First-principles data

| compound | symmetry | theory | theoretical widest gap near the Fermi level [eV] | theoretical gap between filled and empty levels [eV] | experiment |
|---|---|---|---|---|---|
| trigonal Se | P3121 | HSE06 | 1.147 | 1.147 | band gap = 1.8 eV (hexagonal selenium, quoted experimental value) |